Simulation summary

| compound | symmetry | case | method | remark | result | experiment |
|---|---|---|---|---|---|---|
| Ni₅O₆ | C2/m | calculated at 300 K | r2SCAN+U | - | frequency at which the normalised accumulated lattice thermal conductivity reaches 50% 86 cm-1; frequency at which the normalised accumulated lattice thermal conductivity reaches 90% 202 cm-1 | - |
| SrLaRu₂O₆ | Pmn2₁ | - | r2SCAN | - | plasma frequency ωp 1.37 eV; rms electron group velocity at EF 1.67 ×10⁵ m/s; ρ0λ product 52.5 ×10⁻¹⁶ Ω m²; minimum plasma frequency 1.23 eV; largest principal plasma frequency 1.57 eV; best-axis ρλ 43.8 ×10⁻¹⁶ Ω m² | - |
| CaN₂ | I4/mmm | - | r2SCAN | - | K/G 2.62; speed of sound (longitudinal) 6.70 km/s; sound velocity vT (shear mode) 3.37 km/s; mean acoustic wave velocity 3.78 km/s; characteristic Debye temperature Θ 480 K; lower limit of lattice thermal conductivity 1.4 W m⁻¹ K⁻¹ | - |
| Ca₄Al₆O₁₃ | I-43m | H interstitial defect, under the most favorable growth conditions for the defect | r2SCAN with HSE06 band edges | - | ΔEf(q = +1) with the Fermi energy at the VBM -2.07 eV; ΔEf(q = 0) with the Fermi energy at the VBM 1.68 eV; ΔEf(q = -1) with the Fermi energy at the VBM 6.08 eV | - |
| Ba₃Sc₂F₁₂ | P4/mbm | - | r2SCAN | - | average frequency weighted by the Ba partial VDOS 101 cm-1; average frequency weighted by the Sc partial VDOS 306 cm-1; average frequency weighted by the F partial VDOS 271 cm-1 | - |
| InAu₂Sb | R-3m | ε_[1-100] = +1.6%, uniaxial | HSE06 | - | frequency of the lowest Γ-point optical mode (negative values denote imaginary frequencies) 76.73 cm-1 | - |
| CaMg | Pm-3m | lattice fixed to that of CaZn | r2SCAN | - | EPC constant λ 0.261; electron mean free path at room temperature 11.60 nm | - |
| Yb2O2S | P-3m1 | at 3 GPa | r2SCAN | - | stiffness matrix element C13 97.32 GPa; stiffness matrix element C33 251.8 GPa; stiffness matrix element C44 98.27 GPa; ν_VRH 0.273; longitudinal sound velocity vl (polycrystalline) 5.398 km/s; polycrystalline transverse sound velocity 3.018 km/s | - |
| beta-PbO₂ | P4₂/mnm | (100)-plane biaxial strain: +1.2% | PET-OMAD-S (machine-learned potential) | without LO-TO splitting | ω_max(Γ) 592 cm-1 | unstrained PbO2 (P42/mnm): highest zone-centre phonon 653 cm⁻¹ (Raman) |
| Ti₄GaC₃ MAX phase | - | - | r2SCAN, quasi-harmonic to first order | - | mean linear thermal expansion coefficient at room temperature from r2SCAN 6.6 10⁻⁶/K; average linear thermal expansion coefficient from 300 to 1000 K calculated with r2SCAN 7.89 10⁻⁶/K; r2SCAN Grüneisen parameter γ at room temperature 1.38; (∂P/∂T)_V at room temperature (r2SCAN) 3.56 MPa/K | - |
| AgCuF₆ | R-3 | - | PBEsol | doubtful: two programs disagree under PBEsol | calculated VBM–CBM gap 0.16 eV | - |
| zinc blende GaAs | F-43m | defect pair of In on the Ga site and Se on the As site | HSE06 | shallow levels aren't counted | lowest-energy charge state throughout the bandgap 1 e | - |
| C₁₁H₁₆Cl₃N₅Pd | P-1 | O on the Cl site, lattice site 2i, frac. coords [0.05, 0.89, 0.79] | r2SCAN+rVV10 with HSE06 band edges | - | acceptor level (0/-) above Ev 2.26 eV; acceptor level (0/-) below Ec 1.61 eV | - |
| Cu₃GeSe₄ | I-42m | - | r2SCAN | - | L* 55; CIELAB red-green coordinate a* 5; yellowness (b*) -2; CIELAB chroma C* 5 | - |
| wurtz-kesterite Ag₂ZnSiS₄ | - | - | r2SCAN | - | gravimetric heat capacity (T = 300 K) 0.410 kJ/(kg K) | - |
| Al₂CS | P-4m2 | - | r2SCAN+SOC | The undoped crystal's own electrons and holes change the coefficient by 10 μV/K or more up to 10¹⁸ per cm³ at 900 K, and the second set's often at heavier doping and lower temperature too. Those values hang on the gap, and on giving electrons and holes the same relaxation time. r2SCAN usually makes a gap too narrow. HSE06 gives these bands a gap of 1.18 eV | undoped electrical conductivity over relaxation time at 600 K 0.0015 ×10¹⁸ per Ω m s; undoped electrical conductivity over relaxation time at 900 K 0.045 ×10¹⁸ per Ω m s | - |